compound & space group & method & remark & result & experimental value \\
\hline
AuIn5Te8 & C2 & r²SCAN+rVV10 and r²SCAN & signs depend on the cell's orientation & piezoelectric stress coefficient (e34) 0.16 C/m²; piezoelectric stress coefficient (e36) -0.02 C/m² & - \\
EuMnO3 & Pnma & B3LYP & - & bulk modulus 137 GPa & bulk modulus = 170 GPa (orthorhombic perovskite, 300 K, synchrotron powder XRD in diamond anvil cell) \\